K<sub>2</sub>InVCl<sub>6</sub> (P-1, #2); r²SCAN+U+rVV10; volume: 27.7 Å³/atom
RbCu<sub>2</sub>HfCl<sub>8</sub> (P-1, #2); r²SCAN+U+rVV10; volume: 26.2 Å³/atom
RbBiSTe (R3m, #160); WC; volume: 32.6 Å³/atom
LiNO3 (R-3c); HSE06+D3; volume: 9.3 Å³/atom
RuAl7 (P4/mmm); HSE06 hybrid DFT; volume: 15.2 Å³/atom
CsGeSbI6 (P312); PET-OMAD-S (machine-learned potential); volume: 48.3 Å³/atom
TaNiGa (F-43m, #216), +2% equibiaxial strain in (001); MS-PBEl; volume: 15.7 Å³/atom
Ti3Zn7 (C2/m); r2SCAN meta-GGA; volume: 14.7 Å³/atom
Au<sub>2</sub>GeSe<sub>3</sub> (Cmc2<sub>1</sub>, #36), +1.5% equibiaxial strain in (100); SevenNet-l3i5+D3(BJ) (machine-learned potential); volume: 24.4 Å³/atom
alpha-Sn (Fd-3m); r2SCAN meta-GGA; volume: 35.5 Å³/atom; vs lab value: volume 34.19 Å³/atom (diffraction)
LuAg<sub>8</sub>Mg<sub>16</sub>Ga<sub>7</sub>Te<sub>32</sub> (I-42m, #121); HSEsol; volume: 31.7 Å³/atom
Hf<sub>3</sub>Fe<sub>2</sub>Ni (P4/mmm, #123); BLYP; volume: 16.2 Å³/atom
La<sub>2</sub>Pd<sub>2</sub>GeAs (P-6m2, #187), at 2 GPa; r2SCAN meta-GGA; volume: 22.4 Å³/atom
NiInSn (F-43m, #216); DFT-LDA; volume: 18.6 Å³/atom
Si<sub>3</sub>Ge<sub>2</sub>Sn (P3m1, #156), -1.6% axial strain in the [0001] direction; SCAN+rVV10; volume: 22.6 Å³/atom
GaAlInB<sub>2</sub>N<sub>5</sub> (Cm, #8), -0.8% equibiaxial strain in (001); DFT (PBEsol); volume: 9.3 Å³/atom